an estimate of Ce³⁺'s light (r²SCAN+U ΔSCF and a learned potential's force constants) gives LuAP (Ia-3) an estimated Ce³⁺ Stokes shift of 0.26 eV and an estimated FWHM of each of the two Ce³⁺ emission bands at 300 K of 221 meV.

an estimate of Ce³⁺'s light (r²SCAN+U ΔSCF and a learned potential's force constants) predicts that YLaI$_3$Br$_3$ (R3) has an estimated Ce³⁺ Stokes shift of 0.09 eV and an estimated FWHM of each of the two Ce³⁺ emission bands at 300 K of 116 meV.